Calculations on BGaP2 [P-4m2] with LDA (remark: doubtful: the gap is so narrow that the bands may be inverted) yield a CBM effective mass of 0.25 m0.
Calculations on BN [P$\bar{6}$m2] (biaxially strained by -4.5% in the (0001) plane, cell otherwise fixed) with r²SCAN yield a CBM effective mass of 0.69 m0.
With PBE, we obtain for wurtzite BP a CBM effective mass of 0.35 m0. Experimentally, BP (zincblende, F-43m) has an electron mass of 0.67 m_e (300 K).
Calculations on ZnO (under biaxial strain of +0.75% in the (0001) plane) with PBE yield a CBM effective mass of 0.13 m0. Measurements on unstrained ZnO (wurtzite, P63mc) find an electron mass of 0.24 m_e.
Calculations on wurtzite ZnS [P6$_{3}$mc] with PBEsol+D3(BJ) yield a CBM effective mass of 0.18 m0. Experimentally, it has an electron mass of 0.28 m_e (experimental value quoted from Madelung's 1992 compilation).
With LDA, we obtain for InGaAlP$_{3}$ [P3m1] (uniaxially strained by +2.4% along [0001]) a CBM effective mass of 0.11 m0.
Calculations on MgZnSe$_{2}$ [R3m] with GLLB-SC yield a CBM effective mass of 0.16 m0.
Calculations on 3C-SiC [F$\bar{4}$3m] (uniaxially strained by -1.2% along [110]) with PBE yield a CBM effective mass of 0.29 m0. Measurements on unstrained SiC (zincblende, F-43m) find an electron mass of 0.31 m_e.
Calculations on GaP (under biaxial strain of +2.4% in the (001) plane) with revPBE yield a CBM effective mass of 0.32 m0. In the lab, GaP (F-43m) shows an electron mass of 0.254 m_e (n-type, cyclotron mass, B along [100], pulsed-field cyclotron resonance).
Calculations on Zn2STe [P-4m2] (+2.4% biaxial strain in the (001) plane) with LDA yield a CBM effective mass of 0.12 m0.
With PBE, we obtain for ZnSe a CBM effective mass of 0.10 m0. In experiments on it, the electron mass is 0.17 m_e (cubic).
Calculations on GeSiC$_{2}$ [R3m] (under biaxial strain of +1.6% in the (0001) plane) with SCAN yield a CBM effective mass of 0.32 m0.
With GLLB-SC, we obtain for InI [Cmcm] a CBM effective mass of 0.22 m0.
Calculations on InAl$_{2}$PAs$_{2}$ [I$\bar{4}$m2] (under biaxial strain of -0.75% in the (001) plane) with LDA yield a CBM effective mass of 0.12 m0.
Calculations on LiBiSe$_{2}$ [R$\bar{3}$m] with vdW-DF-C09 yield a CBM effective mass of 0.18 m0.
Calculations on GeSi$_{3}$ [P3m1] with GFN1-xTB (tight binding) yield a CBM effective mass of 0.30 m0.
Calculations on NaBiHf$_{2}$O$_{6}$ [P4mm] with r²SCAN yield a CBM effective mass of 0.96 m0.
With PBEsol, we obtain for Li2CN2 [I4/mmm] (-1% uniaxial strain along [001]) a CBM effective mass of 0.76 m0.
Calculations on rutile GeO$_{2}$ [P4$_{2}$/mnm] (external pressure of 12 GPa) with PBE+D3 yield a CBM effective mass of 0.25 m0.
Calculations on CaCN2 [R-3m] (on the lattice of CdCN2) with PBEsol (remark: doubtful) yield a CBM effective mass of 0.59 m0.
With PBEsol, we obtain for zinc-blende CdSe [F$\bar{4}$3m] a CBM effective mass of 0.05 m0. Experiment gives CdSe (F-43m) an electron mass of 0.119 m_e (film, doped, 10.5 nm, 4.2 K, cyclotron resonance).
With PBEsol, we obtain for TiSiC$_{2}$ [P$\bar{4}$m2] (under biaxial strain of +1% in the (110) plane) a CBM effective mass of 0.49 m0.
Calculations on fluorite CdF2 [Fm-3m] (at 2.5 GPa) with PBE+SOC yield a CBM effective mass of 0.38 m0. In experiments on CdF2 (Fm-3m) at ambient pressure, the electron mass is 0.4 m_e.
Calculations on NaAlSiO$_{4}$ [P6$_{3}$] with PBE yield a CBM effective mass of 0.51 m0.